## Li3Mn4PaO12 in Im-3
DFT-HSE06 results
sizes of the largest moments within atomic spheres (Mn): 2.60 μB

## yttrium manganite (YMnO3) in P21/m
DFT-HSE06 results
sizes of the largest moments within atomic spheres (Mn): 3.24 μB
experiment: YMnO3 (hexagonal, P63cm): ordered moment 3.24 μB (for Mn, 6 K, neutron powder diffraction)

## LuUO4 in R-3m
DFT-HSE06 results
sizes of the largest moments within atomic spheres (U): 0.85 μB

## donpeacorite (MgMnSi2O6)
DFT-HSE06 results
sizes of the largest moments within atomic spheres (Mn): 4.18 μB

## Li6Mn2O7 in P-1
DFT-HSE06 results
sizes of the largest moments within atomic spheres (Mn): 2.56 μB

## Pd2O2F3 in C2/c
DFT-HSE06 results
sizes of the largest moments within atomic spheres (Pd): 0.40 μB

## RbSn(SO4)2 in P-3
DFT-HSE06 results
sizes of the largest moments within atomic spheres (Sn): 0.24 μB

## Co2MnPaO6 in P1
DFT-HSE06 results
sizes of the largest moments within atomic spheres (Mn): 3.36 μB
sizes of the largest moments within atomic spheres (Co): 2.57 μB

## LaMgOsO6 in P312
DFT-HSE06 results
sizes of the largest moments within atomic spheres (Os): 0.44 μB

## Fr2NaCrCl6 in Fm-3m
DFT-HSE06 results
sizes of the largest moments within atomic spheres (Cr): 2.78 μB

## RbLiRhF6 in P312
DFT-HSE06 results
sizes of the largest moments within atomic spheres (Rh): 0.63 μB

## NiHf8Te6 in Pmmn
DFT-HSE06 results
sizes of the largest moments within atomic spheres (Ni): 0.12 μB

## CsRb2CeF6 in P21/c
DFT-HSE06 results
sizes of the largest moments within atomic spheres (Ce): 0.93 μB

## Ca2MnO3 in Immm
DFT-HSE06 results
sizes of the largest moments within atomic spheres (Mn): 4.32 μB

## GaV2O5 in C2/c
DFT-HSE06 results
sizes of the largest moments within atomic spheres (V): 1.46 μB

## CuNi4Se8 in F-43m
DFT-HSE06 results
sizes of the largest moments within atomic spheres (Ni): 0.80 μB
sizes of the largest moments within atomic spheres (Se): 0.20 μB
sizes of the largest moments within atomic spheres (Cu): 0.12 μB

## LaB12H12 in P31c
DFT-HSE06 results
sizes of the largest moments within atomic spheres (La): 0.27 μB

## Cr3SeI6Br in P3m1
DFT-HSE06 results
sizes of the largest moments within atomic spheres (Cr): 3.11 μB
sizes of the largest moments within atomic spheres (Se): 0.28 μB
sizes of the largest moments within atomic spheres (I): 0.10 μB

## Ba11Os4O24 in I41/a
DFT-HSE06 results
sizes of the largest moments within atomic spheres (Os): 0.89 μB
sizes of the largest moments within atomic spheres (O): 0.10 μB

## SrAlOsO6 in P312
DFT-HSE06 results
sizes of the largest moments within atomic spheres (Os): 0.43 μB

## K2CdVCl6 in Fm-3m
DFT-HSE06 results
sizes of the largest moments within atomic spheres (V): 2.49 μB

## YbICl2 in C2/m
DFT-HSE06 results
sizes of the largest moments within atomic spheres (Yb): 0.95 μB

## CaBiCr2O8 in F222
DFT-HSE06 results
sizes of the largest moments within atomic spheres (Cr): 0.75 μB

## Ba2CaCuNi2F14 in Cc
DFT-HSE06 results
sizes of the largest moments within atomic spheres (Ni): 1.66 μB
sizes of the largest moments within atomic spheres (Cu): 1.24 μB
sizes of the largest moments within atomic spheres (F): 0.12 μB

## Ba3U4O12 in C2/m
DFT-HSE06 results
sizes of the largest moments within atomic spheres (U): 1.64 μB

## MgCoF5 in C2/c
DFT-HSE06 results
sizes of the largest moments within atomic spheres (Co): 3.18 μB
sizes of the largest moments within atomic spheres (F): 0.14 μB

## CsRu(NH3)6(ClO4)2Cl2 in R-3
DFT-HSE06 results
sizes of the largest moments within atomic spheres (Ru): 0.72 μB

## K2Ni3PdF12 in R-3m
DFT-HSE06 results
sizes of the largest moments within atomic spheres (Ni): 1.74 μB

## K2Cu(CO3)2 in Fdd2
DFT-HSE06 results
sizes of the largest moments within atomic spheres (Cu): 0.74 μB

## Ba6RhSe2I3 in C2/m
DFT-HSE06 results
sizes of the largest moments within atomic spheres (Rh): 0.14 μB

## Ba2La2CoW2O12 in R-3m
DFT-HSE06 results
sizes of the largest moments within atomic spheres (Co): 2.61 μB

## Sr3Fe2CmO8 in Amm2
DFT-HSE06 results
sizes of the largest moments within atomic spheres (Cm): 6.34 μB
sizes of the largest moments within atomic spheres (Fe): 3.86 μB
sizes of the largest moments within atomic spheres (O): 0.19 μB